Q: What does HSE12 give for YAlCO (space group R-3m) (remark: without LO-TO splitting)?
A: The highest-frequency Γ mode without LO–TO splitting is 786 cm^-1.

Task: estimate the PBEsol result for PtV3Hf2 (space group R-3m) (remark: without LO-TO splitting).
Answer: highest-frequency Γ mode without LO–TO splitting 335 cm^-1

Task: estimate the HISS result for NiMo (space group P4/nmm) (lattice parameters set to TaNi values) (remark: without LO-TO splitting).
Answer: highest-frequency Γ mode without LO–TO splitting 179 cm^-1

Q: What does r2SCAN give for rock salt cerium nitride (remark: without LO-TO splitting)?
A: The highest-frequency Γ mode without LO–TO splitting is 277 cm^-1.

Task: estimate the r2SCAN result for GeSi2S6 (space group C2/c) (remark: without LO-TO splitting).
Answer: highest-frequency Γ mode without LO–TO splitting 569 cm^-1

Task: estimate the PET-OMAD-S+D3(BJ) (machine-learned potential) result for ordered Al2Se1.5S1.5 (space group Cm) (+0.5% axial strain in the [001] direction) (remark: without LO-TO splitting).
Answer: highest-frequency Γ mode without LO–TO splitting 501 cm^-1

Q: What does r2SCAN give for ZnZr5Sb3 (space group P63/mcm) (remark: without LO-TO splitting)?
A: The highest-frequency Γ mode without LO–TO splitting is 260 cm^-1.

Q: What does optPBE-vdW give for 3R-molybdenum disulfide (space group R3m) (external pressure of 4 GPa) (remark: without LO-TO splitting)?
A: The highest-frequency Γ mode without LO–TO splitting is 456 cm^-1.
In experiments on MoS2 (P63/mmc) at ambient pressure, the highest zone-centre phonon is 470 cm⁻¹ (300 K, infrared reflectivity).

Task: estimate the PBEsol result for Al2GaIn2N5 (space group R3m) (remark: without LO-TO splitting).
Answer: highest-frequency Γ mode without LO–TO splitting 811 cm^-1

Task: estimate the PET-OMat-S (machine-learned potential) result for Al5Ga2As5P2 (space group R3m) (remark: without LO-TO splitting).
Answer: highest-frequency Γ mode without LO–TO splitting 429 cm^-1

Task: estimate the PBEsol result for Cu2NiPt (space group I4/mmm) (remark: without LO-TO splitting).
Answer: highest-frequency Γ mode without LO–TO splitting 254 cm^-1

Task: estimate the r2SCAN result for Ca3NP (space group P63/mmc) (remark: without LO-TO splitting).
Answer: highest-frequency Γ mode without LO–TO splitting 654 cm^-1